DFT results

L10 CoPt [P4/mmm, No. 123] | MACE-MPA-0 (machine-learned potential) | volume per atom: 13.5 Å3/atom [measured: volume 13.34 Å³/atom (diffraction)]
YPtSi2 [Cmcm] | r²SCAN | volume per atom: 18.1 Å3/atom